Computed values

formula & symmetry & system & functional & remark & result & measured \\
\hline
SrZn2 & P6/mmm, No. 191 & - & r2SCAN & - & formation energy -0.25 eV per atom & - \\
Hf5ZnSb3 & P63/mcm & (10-10) surface & BEEF-vdW, on RPBE's structures & - & adsorption energy of O by BEEF-vdW -3.08 eV & - \\
WFe4Al & F-43m, No. 216 & - & r2SCAN & - & magnetisation 1.30 T; spin polarisation at Fermi level 15 % & - \\
Sr3ScRhO6 & R-3c, No. 167 & Sr-site Ba, 1 in 12 & GW (G₀W₀@r2SCAN) & - & computed widest gap near the Fermi level 4.192 eV; computed gap between filled and empty levels 4.192 eV & - \\
alpha-GeSe & - & +0.75% uniaxial strain along [010] & LDA & - & computed smallest direct gap 0.803 eV & unstrained GeSe (orthorhombic layered, Pnma): smallest direct gap 1.21 eV (300 K, photoreflectance) \\
CaMgRh2Ge2 & P4mm & - & r2SCAN & - & quadrupole coupling size (Mg) 2.64 MHz; highest NQR line (Mg) 0.793 MHz; field gradient Vzz (Rh) -2.19 ×10²¹ V/m²; field gradient's asymmetry (Rh) 0.24 & - \\
InPSeS3 & P1, No. 1 & - & r2SCAN and r2SCAN+rVV10 & signs depend on the cell's orientation & Pockels coefficient (r61) 0.48 pm/V; Pockels coefficient (r33) 0.43 pm/V; Pockels coefficient (r21) -0.42 pm/V; Pockels coefficient (r31) 0.32 pm/V; Pockels coefficient (r62) -0.21 pm/V; Pockels coefficient (r12) 0.11 pm/V & - \\
Ba3Sc2F12 & P4/mbm, No. 127 & at 300 K & r2SCAN & - & cubic forces at classical thermal displacements percent of harmonic 18; four phonon percent of heat carrying phonons scattering 9; tunnelling percent of conductivity 24 & - \\